[r²SCAN] La2Rh4Ge3P in #115: bulk modulus K = 142 GPa
[r²SCAN] HfZr2Fe9 in #166: bulk modulus K = 156 GPa
[r2SCAN+D4] NbTeSe in R3m: bulk modulus K = 37 GPa
[r²SCAN] ScAu2 in #139: bulk modulus K = 132 GPa
[rVV10] In6Te5S in #8: bulk modulus K = 23 GPa
[r²SCAN] Mg2GaO2(BO3) in Pbam: bulk modulus K = 174 GPa
[HSEsol] Zr2SnC MAX phase: bulk modulus K = 146 GPa
[B3LYP] Mn3O4 in #141: bulk modulus K = 129 GPa [experiment: bulk modulus = 137 GPa (hausmannite, powder, isothermal, K' assumed 4, diamond anvil cell XRD)]
[r²SCAN] La8AuZn2 in #12: bulk modulus K = 37 GPa
[r²SCAN] Co8Ir2Pd9Sn in P4/mmm: bulk modulus K = 190 GPa
[r²SCAN] HfTiSi2O8 in #119: bulk modulus K = 237 GPa
[r²SCAN] SrAg3Si in #129: bulk modulus K = 68 GPa
[GGA-PBEsol] Ag2Cu5Al in #139: bulk modulus K = 145 GPa
[r²SCAN] Ga2(HPO3)3 in #176: bulk modulus K = 35 GPa
[PET-MAD-S 1.6+D3(BJ) (machine-learned potential)] Au2InGaO4 in #58: bulk modulus K = 152 GPa
[r²SCAN] rutile TeO2: bulk modulus K = 161 GPa [experiment: TeO2 (tetragonal, P41212): bulk modulus = 44.92 GPa (293 K, adiabatic, Hill average from single-crystal constants, ultrasonic pulse)]
[r2SCAN+rVV10] Ba3ScRuAsO4 in #129: bulk modulus K = 66 GPa
[r²SCAN] Ni5As in #65 (remark: doubtful): bulk modulus K = 194 GPa
[r2SCAN+U+rVV10] Ni2Te3O8 in C2/c: bulk modulus K = 62 GPa
[r2SCAN+U] CuCo3(PO4)4 in Pm: bulk modulus K = 58 GPa
[r²SCAN] CrFe2SnC in #12: bulk modulus K = 128 GPa
[SOGGA] BaSnN2 in #122: bulk modulus K = 88 GPa
[r²SCAN] Ca6Ir7Al16 in #225: bulk modulus K = 124 GPa
[GGA-PBEsol] Ga2Al2PN3 in #156: bulk modulus K = 146 GPa
[GGA-PBEsol] SrScAgTe3 in #63: bulk modulus K = 44 GPa
[r²SCAN] Mg4IrPtSn2 in P-6m2: bulk modulus K = 99 GPa
[r²SCAN] SrLaPd2 in #11: bulk modulus K = 52 GPa
[PET-MAD-S 1.6 (machine-learned potential)] Mg2CuSn in P4/mmm: bulk modulus K = 57 GPa
[r²SCAN] ScTi4Co5 in #123: bulk modulus K = 146 GPa
[PET-MAD-S 1.6 (machine-learned potential)] CsRbK2S2 in #99: bulk modulus K = 18 GPa
[r²SCAN] SrGe2O5 in Cmce: bulk modulus K = 123 GPa
[r²SCAN] perovskite NaZnF3: bulk modulus K = 79 GPa [experiment: bulk modulus = 64.98 GPa (powder, synchrotron X-ray diffraction in a diamond anvil cell)]